| formula | space group | system | method | remark | result | observed |
|---|---|---|---|---|---|---|
| CoPt2Cu3 | Pmmm | - | LDA (VWN) | - | density of states within about 0.2 eV of the Fermi level 0.746 states/eV per atom; spin polarisation near the Fermi level -45.71 %; largest spin moment on one atom 1.810 μB | - |
| Tl₂VCl₅Br | I4mm | - | MS-B86bl | - | density of states within about 0.2 eV of the Fermi level 0.505 states/eV per atom; spin polarisation near the Fermi level 100 %; largest spin moment on one atom 1.130 μB | - |
| YPd5Sn | P4/mmm | - | WC | - | density of states within about 0.2 eV of the Fermi level 0.181 states/eV per atom | - |
| Ba₂PtSi (010) surface | Amm2 | film 7.5 angstroms in thickness | SG4 | - | density of states within about 0.2 eV of the Fermi level 0.954 states/eV per atom | - |
| PtO | P6₃mc | - | PBEsol | - | density of states within about 0.2 eV of the Fermi level 0.656 states/eV per atom; mean Fermi velocity 4.106 10⁵ m/s; energy relative to the P42/m structure 369.8 meV/atom | - |
| Ti₄C (101̄1) surface | R3̄m | film 7.7 angstroms in thickness | HSE06 | - | density of states within about 0.2 eV of the Fermi level 0.592 states/eV per atom | - |
| Hf₃ScBi₂As₂ | P3m1 | - | HSEsol | - | density of states within about 0.2 eV of the Fermi level 0.407 states/eV per atom | - |
| Mg₂Pt₃Zn₃ | Amm2 | - | PBEsol | - | density of states within about 0.2 eV of the Fermi level 0.238 states/eV per atom; shear modulus (Hill average) 61.12 GPa; Young's modulus (Hill average) 160.5 GPa; Poisson's ratio (Hill average) 0.313; longitudinal speed of sound in a polycrystal 4.441 km/s; transverse speed of sound in a polycrystal 2.319 km/s | - |
| RuIr₃ | Pmmm | - | WC | - | density of states within about 0.2 eV of the Fermi level 0.953 states/eV per atom; mean Fermi velocity 5.418 10⁵ m/s | - |
| hexagonal Fe₃Sn | - | +5.4% shear deformation between [112̄0] and [0001] | PBEsol | - | density of states within about 0.2 eV of the Fermi level 0.665 states/eV per atom; spin polarisation near the Fermi level -10.96 %; largest spin moment on one atom 2.244 μB; energy relative to the unstrained cell 7.765 meV/atom; shear stress 3.409 GPa | unstrained Fe3Sn (P63/mmc): ordered moment 2.27 μB (single crystal, for Fe, 2 K, SQUID saturation magnetisation per Fe) |
| YTiF₆ | Fm3̄m | - | r²SCAN+SOC | - | density of states within about 0.2 eV of the Fermi level 0.925 states/eV per atom; largest spin moment on one atom 0.898 μB; largest orbital moment on one atom, in size 0.080 μB | - |
| Ta₂VMo₅ | I4/mmm | - | r²SCAN+SOC | - | density of states within about 0.2 eV of the Fermi level 0.504 states/eV per atom | - |
| TaRu₃Al₂ | P4/mmm | constrained to the TaRu₃In₂ lattice | MS-B86bl | - | density of states within about 0.2 eV of the Fermi level 0.417 states/eV per atom | - |
| Lu₄Pd₅In | P4/mmm | - | r²SCAN-L | - | density of states within about 0.2 eV of the Fermi level 0.567 states/eV per atom | - |
| Hf₃S₄Te₂ | P3̄m1 | - | r²SCAN+rVV10 | - | density of states within about 0.2 eV of the Fermi level 0.197 states/eV per atom | - |
| ZnPt₅ | C2/m | - | LDA | - | density of states within about 0.2 eV of the Fermi level 1.004 states/eV per atom | - |
| Zr₄Cd | I4/mmm | - | r2SCAN | - | density of states within about 0.2 eV of the Fermi level 0.935 states/eV per atom; Drude plasma energy (mean over directions) 3.826 eV; Drude plasma energy (along c) 3.340 eV; resistivity times mean free path, ρλ (mean over directions) 13.16 10⁻¹⁶ Ω m²; resistivity times mean free path, ρλ (in the basal plane) 11.28 10⁻¹⁶ Ω m²; resistivity times mean free path, ρλ (along c) 19.72 10⁻¹⁶ Ω m² | - |
| MnIr2 | Cmmm | +2.4% uniaxial strain along [010] | LDA (VWN) | - | density of states within about 0.2 eV of the Fermi level 1.026 states/eV per atom; spin polarisation near the Fermi level 37.65 %; largest spin moment on one atom 2.577 μB | - |
| BaAu2BAs | I4mm | on the lattice of BaIr2BAs | optB86b-vdW | - | density of states within about 0.2 eV of the Fermi level 0.487 states/eV per atom | - |
| Cd3SiO | Imma | on the lattice of Ca3SiO | N12 | - | density of states within about 0.2 eV of the Fermi level 0.205 states/eV per atom | - |
| CoNiAg₂ | P6̄m2 | - | PBEsol | - | density of states within about 0.2 eV of the Fermi level 1.077 states/eV per atom; spin polarisation near the Fermi level -61.14 %; largest spin moment on one atom 1.815 μB | - |
| CdSnSTe | P4/mmm | - | PBEsol | - | density of states within about 0.2 eV of the Fermi level 0.181 states/eV per atom; mean Fermi velocity 7.310 10⁵ m/s | - |
| Pd₆Zn₂B | - | (111) film, around 9 Å in thickness, indices relative to the ordered structure's axes | rVV10 | doubtful | density of states within about 0.2 eV of the Fermi level 0.281 states/eV per atom | - |
| Sn₄PbSi₃ | R3m | constrained to the Sn₄GeSi₃ lattice | MS2 | - | density of states within about 0.2 eV of the Fermi level 0.165 states/eV per atom | - |